| formula | symmetry | case | method | remark | result | observed |
|---|---|---|---|---|---|---|
| CaLaAuSi3 | Fmmm, orthorhombic | (012) facet | DFT-r2SCAN | - | E_vac − EF 3.61 eV | - |
| YRh2B2 | Fddd | - | DFT-r2SCAN | - | Y 4d projected DOS at the Fermi level (states/eV per Y atom) 0.60; Rh 4d projected DOS at the Fermi level (states/eV per Rh atom) 0.34; B 2p projected DOS at the Fermi level (states/eV per B atom) 0.24 | - |
| NiTa2Te2O10 | P-1, triclinic | - | r2SCAN+U | - | energy above the convex hull 24 meV per atom; crystallographic density Dx 7.35 g/cm^3; SOC-corrected formation energy -2.115 eV/atom | - |
| Nb2C(100)/BaCu4S3(010) | - | - | r2SCAN+rVV10 | - | shortest nearest-neighbour distance across the interface 1.91 Å; interfacial dipole 1.29 eV | - |
| FrAgPuS3 | Cmcm, orthorhombic | - | r2SCAN+rVV10 | - | calculated lowest direct bandgap 0.57 eV; calculated fundamental gap including spin–orbit effects 0.27 eV | - |
| Ti6FePd | C2/m, monoclinic | - | DFT-r2SCAN | - | elastic tensor component C44 69.7 GPa; elastic tensor component C55 52.4 GPa; elastic tensor component C66 58.9 GPa; elastic tensor component C15 1.0 GPa; elastic tensor component C25 -22.8 GPa; elastic tensor component C35 12.9 GPa | - |
| NaLiLu2(NO3)8 | P1, triclinic | - | DFT-HSE06 | - | decomposition energy (negative if stable) -2 meV per atom | - |
| NaTa3N5 | Cmcm, orthorhombic | (110) facet | DFT-r2SCAN | - | specific surface energy 1.18 J/m² | - |
| FeIrAl2 | I4/mmm, tetragonal | - | DFT-r2SCAN | - | saturation magnetisation μ_0M_s 0.20 T; spin polarization P at the Fermi energy -20 % | - |
| K2GeAs2 | Ibam | K vacancy | DFT-HSE06 | further charges may be stable | transition level ε(0/-) measured from the VBM 0.15 eV; transition level ε(0/-) measured down from the CBM 1.42 eV | - |
| ZrTaAl2 | Pnma | - | DFT-r2SCAN | - | elastic tensor component C44 111 GPa; elastic tensor component C55 84.2 GPa; elastic tensor component C66 105 GPa | - |
| Au2AgGe | Fm-3m | - | DFT-r2SCAN | - | unscreened plasma energy of the conduction electrons 6.02 eV; first (lowest) plasmon energy 11.57 eV; −Re(ε)/Im(ε) at a wavelength of 633 nm 0.05; solar-weighted absorptance of an optically thick sample 36 %; T_vis of a 10 nm film 12 %; interband ε2 averaged over 800–2500 nm 19 | - |
| Sc2PdAl3 | P63/mmc | - | DFT-r2SCAN | - | NN Pd–Al separation 2.63 Å; NN Sc–Al separation 3.06 Å | - |
| ScTaO2 | R3m | - | DFT-r2SCAN | - | calculated band gap Eg 0.00 eV | - |
| melilite Sr2CoGe2O7 | - | - | r2SCAN+U | - | volume 14.9 Å³/atom | volume = 14.81 Å³/atom (diffraction) |
| K2LuIrO6 | Fm-3m, cubic | - | DFT-r2SCAN | - | volume-specific absorption cross-section σ_abs/V of a small sphere in H₂O (400–700 nm) 37 μm²/μm³; volume-specific absorption cross-section σ_abs/V of a small sphere in H₂O (700–1350 nm) 7.9 μm²/μm³ | - |
| CsTlI2 | R3m, rhombohedral | - | TASK | - | CBM effective mass 0.54 m0 | - |
| CsYbCoO3 | Cmcm | - | r2SCAN+U | - | electron density-of-states effective mass 23 m0; CB effective density of states at 300 K 2.9e+21 cm⁻³; splitting between the lowest CB and the next like-spin CB 0.00 eV; mh* 2.6 m0; mh* (DOS) 4.3 m0; NV (300 K) 2.3e+20 cm⁻³ | - |
| zinc-blende InP | F-43m | Hf on In's site | DD-RSH-CAM | - | transition level ε(+/0) measured down from the CBM 0.00 eV | - |
| Ta2V4C3P3 | C2/c | - | DFT-r2SCAN | - | Ta 5d projected DOS at the Fermi level (states/eV per Ta atom) 0.31; V 3d projected DOS at the Fermi level (states/eV per V atom) 0.96; C 2p projected DOS at the Fermi level (states/eV per C atom) 0.075; P 3p projected DOS at the Fermi level (states/eV per P atom) 0.11 | - |
| RbCoS2 | R-3m, rhombohedral | - | DFT-PBEsol | - | elastic stiffness c33 114.6 GPa; elastic stiffness c44 39.46 GPa; Poisson's ratio (Voigt–Reuss–Hill average) 0.257; longitudinal acoustic velocity (polycrystalline average) 5.303 km s⁻¹; shear sound speed (polycrystalline) 3.033 km s⁻¹; ΘD (elastic) 378.5 K | - |
| W3Fe5 | P4/mmm | - | DFT (LDA) | - | net magnetization 1.01 μB per atom | - |
| Ba3Ni6V2O8(AsO4)4 | P1, triclinic | - | r2SCAN+U | - | effective mass of holes in the a direction 3.4 m0; mh* (10° from c*) 4.0 m0 | - |
| InAl4BP6 | P3m1, trigonal | on the lattice of InAl4BAs6 | HSEsol+SOC | - | calculated band gap Eg 0.79 eV | - |